NaZn13 (Fm-3c, 112 atoms per cell, diffraction) | experimental | unit cell volume 1853 Å³